Calculated properties

Calculations on Rh5Sn2Ge [Pbam] with r2SCAN yield an energy above the hull (EAH) of 0.0 meV per atom, a cohesive energy of 5.14 eV per atom, an electronic DOS g(EF) of 0.83 per eV per atom, an unrenormalized Sommerfeld coefficient γ0 of 15.68 mJ/(mol K²), a mass per unit volume of 11.19 g/cm^3 and a ΔEf with SOC of -0.435 eV per atom.

Calculations on La2NiGa7 [I4_1md] with r2SCAN yield an energy above the hull (EAH) of 0.0 meV per atom, a cohesive energy of 3.90 eV per atom, an electronic DOS g(EF) of 0.25 per eV per atom, an unrenormalized Sommerfeld coefficient γ0 of 5.8 mJ/(mol K²) and a mass per unit volume of 7.04 g/cm^3.

With r2SCAN, we obtain for GdS2 [P2_1/c] a CV at 50 K of 18.6 J/(mol K), a CV at 100 K of 42.3 J/(mol K), a CV at 200 K of 62.7 J/(mol K), a CV at 298 K of 68.7 J/(mol K), a CV at 600 K of 73.2 J/(mol K) and a CV at 1000 K of 74.1 J/(mol K).

Calculations on LaIrGe3 [I4mm] with PBEsol + spin-orbit coupling yield an electron-phonon coupling parameter λep of 0.31, a share of the total EPC constant due to the three lowest-frequency phonon branches of 25 %, a Tc of 0.00 K, a superconducting Tc from anisotropic theory of 0.00 K, a phonon-enhanced Sommerfeld coefficient of 4.6 mJ/(K² mol of formula units) and a sum of the spin-up and spin-down DOS at the Fermi energy of 0.30 per eV per atom. As measured, LaIrGe3 (I4mm) has a Sommerfeld coefficient of 4 mJ/(mol K²) (below 8 K, from the heat capacity, on a polycrystal).

Calculations on W2CoPd4Cu [P4/mmm] with PBEsol+DMFT yield a Sommerfeld constant of 35.896 mJ/(mol K²).

With r2SCAN, we obtain for LaMn2SiN [Cmcm] a vibrational entropy S_vib at T = 50 K of 8.0 J/(mol K), a vibrational entropy S_vib at T = 100 K of 34.5 J/(mol K), a vibrational entropy S_vib at T = 200 K of 88.5 J/(mol K), a vibrational entropy S_vib at T = 298 K of 129.5 J/(mol K), a vibrational entropy S_vib at T = 600 K of 210.5 J/(mol K) and a vibrational entropy S_vib at T = 1000 K of 273.0 J/(mol K).

With r2SCAN, harmonic, at constant volume, we obtain for Ti4Ag9C3 [R-3m] a constant-volume heat capacity at 298 K (r2SCAN, harmonic approximation) of 341 J/(mol K).

With r2SCAN+rVV10, we obtain for amorphous Hf0.4Ba0.34La0.26O1.53 (remark: a learned potential made the glass) a vibrational entropy S_vib at room temperature of 3.15 k_B per atom and a phonon zero-point energy of 53.5 meV per atom.